According to DFT-PBEsol, La2Lu2Te2SeS (P2/m) has a bulk elastic modulus of 73 GPa.
At the DFT (r2SCAN) level, a (0001) slab of GaAl₂C (gallium aluminum carbide) (P6₃/mmc) (Ga termination above Al) shows an E_vac − E_F of 4.8 eV.
According to r2SCAN+rVV10, Mn(SH)Br (Pmn21) has a magnetization M of 0.0 μ_B/atom.
At the DFT (r2SCAN) level, La2Ni3RhGe4 (P-4m2) shows a magnetization M of 0.1 μ_B/atom.
At the r2SCAN+rVV10 level, NaTlCe₂Te₄ (sodium thallium cerium telluride) (P2/m) shows a ΔH_f of -1.4 eV/atom.
According to r2SCAN+rVV10, W2Te3Se (Pmn21) has a ΔH_f of -0.2 eV/atom.
At the DFT (r2SCAN) level, TaRh6Sn (P4/mmm) shows an electronic density of states at the Fermi level N(E_F) of 0.52 per eV per atom.
According to DFT (r2SCAN), Sr₂Ca₂PBiO (I4mm) has a ΔH_f of -1.8 eV/atom.
Experiment gives Sc3CrO6 (R-3) a = 8.82, c = 10.22 Å. At the PBE+D3 level, Sc₃CrO₆ (scandium chromium oxide) (R3̄) shows a unit-cell edge length a of 8.773 Å and a unit cell dimension c of 10.194 Å.
According to DFT (r2SCAN), the Rb-Ag-Au compound Rb₃AgAu₃ (Imm2) has a minimum plasma energy over polarizations of 0.95 eV, a principal plasma energy ratio ħω_p,mid/ħω_p,max of 0.49, an α_sol (flat surface) of 66 %, a plasmonic quality factor −ε_1/ε_2 at 1064 nm of 0.00, a reflectance R at λ = 1064 nm of 17 % and a reflectance difference between polarizations at 1064 nm of 23 points.
Experimentally, Sr3Fe3Si2SbO14 (P321) has an ordered moment of 4.31 μB (for Fe, 1.8 K, neutron powder diffraction). At the DFT-PBEsol level, Sr3Fe3Si2SbO14 (P321) (spins 120° order) shows a maximum local spin moment of 3.531 Bohr magnetons and a total energy with respect to the ferromagnetically initialised state of -53.79 meV per Fe atom.
According to DFT (r2SCAN), LaMg4Zn (P-62m) has a resistivity–mean free path product along the worst axis of 58.4 ×10⁻¹⁶ Ω m².